DFT results

According to DFT-r2SCAN, Rb₃BiPu₂O₉ (P3m1) has a magnetization M of 0.13 μ_B/atom.
At the PBE0 level, a pair made of germanium replacing lanthanum and a lanthanum-site vacancy in A-type La₂O₃ (remark: the host may rearrange around Ge_La–v_La(0); Ge_La–v_La can rearrange into a lower defect; the host may rearrange around v_La(-1)) shows an association energy ((Ge_La-V_La)× formed from Ge_La• + V_La′, positive means attraction) of 0.41 eV.
According to r2SCAN+rVV10 with HSE06 band edges, a gallium-site vacancy in Ga₂GeTe (I4̄2d) (Δμ at the growth limit of lowest defect ΔH_f) (remark: further charges may be stable) has a midgap formation energy of 1.83 eV.
According to DFT-PBEsol, TaSiSb (P4/nmm) has a lowest optical phonon frequency at Γ (imaginary shown as negative) of 88.37 cm-1, a phonon-induced electrical resistivity parallel to the basal plane at room temperature of 25.59 uOhm cm, a c-axis ρ_e-ph at room temperature of 33.66 uOhm cm, an EPC constant λ of 0.152 and an electronic mean free path ℓ at room temperature of 14.01 nm.
According to DFT-HSE06, RbZnVF₆ (Imma) has a calculated smallest direct gap of 3.72 eV.
At the DFT-r2SCAN level, Rh3Bi2Se2 (C2/m) shows a nearest-neighbour Rh–Se distance of 2.41 Å and a nearest-neighbour Rh–Bi distance of 2.74 Å.
At the r2SCAN+rVV10 level, SrAg₂(CO₃)₂ (P3̄) shows a density-of-states mass of conduction electrons of 0.67 m0, an effective conduction band density of states (300 K) of 1.4e+19 cm⁻³, an energy difference between the first and second conduction bands of 2.28 eV, an effective mass (holes) of 3.9 m0, a density-of-states mass m_d* for holes of 12 m0 and a 300 K effective density of valence-band states N_V of 9.9e+20 cm⁻³.
According to r2SCAN+rVV10 and HSE06, BaGdCl5 (C2/c) has a highest polar longitudinal optical phonon frequency of 288 cm-1.
According to HISS, SnGe₂Te₃ (P3m1) has a calculated band-gap energy of 0.69 eV.
According to DFT-r2SCAN, HfNi6Si4 (P-6m2) has a bulk elastic modulus of 207 GPa.
At the PET-OMAD-S (machine-learned potential) level, MgScCuSn (F4̄3m) (using the MgScPdSn cell parameters) shows a lowest optical phonon frequency at Γ (imaginary shown as negative) of 81.36 cm-1.
According to DFT-r2SCAN, TaSi₄N₇ (F4̄3m) has a magnetization M of 0.00 μ_B/atom.
According to DFT-r2SCAN, AcMnOsGe2 (I-4m2) has a formation energy per atom of -0.50 eV atom⁻¹.
According to vdW-DF3-opt2, MoF₅ (C2/m) has a Mo spin moment of 0.43 Bohr magnetons.
At the PET-OMat-S (machine-learned potential) level, MnFe2In (Fm-3m) (remark: not the ground state) shows a bulk elastic modulus of 200 GPa.
According to r2SCAN+rVV10, the NaLa₆OsI₁₂(101̄1) surface (R3̄) (terminated by half a layer of Na over I, from the bulk band edges) has a surface ionization potential (IP) of 4.03 eV.
According to DFT-r2SCAN, Ag2AlSbS4 (P1) (remark: signs depend on the cell's orientation) has an electro-optic coefficient r32 of -1.64 pm/V, an electro-optic coefficient r21 of -1.13 pm/V, an electro-optic coefficient r12 of 1.02 pm/V, an electro-optic coefficient r13 of -0.32 pm/V, an electro-optic coefficient r51 of -0.18 pm/V and an electro-optic coefficient r31 of -0.01 pm/V.
According to r2SCAN+U, Na₂CeNpBr₈ (P1̄) has a m_e* along c of 4.9 m0.
Measurements on Cd0.25Zn0.75S (alloy, P63mc) find a band gap of 3.2 eV (film, optical absorption). According to DFT-HSE06, ordered Cd₀.₂₅Zn₀.₇₅S (Amm2) (ε_biax = -1.6% in the (001) plane) has a calculated smallest direct gap of 2.826 eV.
According to r2SCAN+rVV10, 1L-TiS₃ on a scandium(101̄0) electrode (remark: the sheet didn't stay whole) has an unrelaxed W_sep of 4.445 J m-2, a WF of the contact of 3.722 eV and a vacuum level with the sheet relative to that without it of 1.149 eV.
At the DFT-r2SCAN level, Ca₂ZnPN (P2₁/m) shows an RMS atomic displacement (P, a axis, 298 K) of 0.090 Å, a root-mean-square displacement of phosphorus atoms along b at 298 K of 0.076 Å, a u_rms of P along c at 298 K of 0.106 Å, an RMS atomic displacement (N, a axis, 298 K) of 0.079 Å, a root-mean-square displacement of nitrogen atoms along b at 298 K of 0.087 Å and a u_rms of N along c at 298 K of 0.095 Å.
At the SCAN+rVV10 level, SrPt₃Si₂ (P6₃/mmc) (remark: doubtful: it includes the strain energy of another functional's geometry) shows a formation energy per atom of -0.99 eV atom⁻¹.
According to DFT-r2SCAN, Sc6Sn2As (P-62m) has a real permittivity ε′ at 633 nm of 2.7 and an ε″(633 nm) of 16.
According to HLE17, Rb₃SiTe₃ (C2/m) has an electron band mass of 0.69 m0.
According to r2SCAN + SOC, positive charge carriers (holes) in Li₆UO₆ (R3̄m) has a S at carrier concentration 1e+18 cm⁻³ and T = 900 K of 782 μV K⁻¹, a S at carrier concentration 1e+19 cm⁻³ and T = 900 K of 584 μV K⁻¹, a S at carrier concentration 1e+20 cm⁻³ and T = 900 K of 387 μV K⁻¹ and a S at carrier concentration 1e+21 cm⁻³ and T = 900 K of 197 μV K⁻¹.
At the DFT-r2SCAN level, Nb4Mo3Ru (Pmmm) shows a volume per atom of 16.5 Å³ per atom.
According to r2SCAN+rVV10 with HSE06 band edges, 1L-TiS₃ on a tin(100) electrode (remark: this method failed a lab check: a barrier's change between two contacts, against spectra) has an E_c − E_F at the interface of 0.232 eV and an E_F − E_v at the interface of 0.883 eV.
At the DFT-r2SCAN level, the Ta₇Mo₅(111) surface (P4/mmm) shows a γ_surf of 2.90 J m-2.
At the DFT-r2SCAN level, Eu₃Si₆O₉N₄ (P3) shows a bulk elastic modulus of 89 GPa.
At the r2SCAN+rVV10 level, C₁₂H₁₂ClNO₂S₃ (P1̄) shows a nearest-neighbour H–N distance of 1.04 Å, a nearest-neighbour C–H distance of 1.08 Å, a nearest-neighbour C–O distance of 1.22 Å, a minimum C–C interatomic distance of 1.35 Å, a nearest-neighbour C–N distance of 1.36 Å and a nearest-neighbour O–S distance of 1.52 Å.
At the PET-OMat-S (machine-learned potential) level, Y₂Cu₃Al (R3̄m) shows a VRH shear modulus G of 34.03 GPa, a VRH-averaged elastic modulus E of 88.82 GPa, an elastic stiffness c11 of 129.2 GPa, an elastic stiffness c12 of 44.68 GPa, an elastic stiffness c13 of 51.60 GPa and an elastic stiffness c33 of 129.2 GPa.
At the r2SCAN+rVV10 level, the cadmium selenide (110) [F4̄3m]/barium hexafluorotitanate (011̄2) [R3̄m] interface shows an interface separation energy of 0.281 J m-2, a shortest nearest-neighbour distance across the interface of 2.32 Å and an interface dipole of 0.489 eV.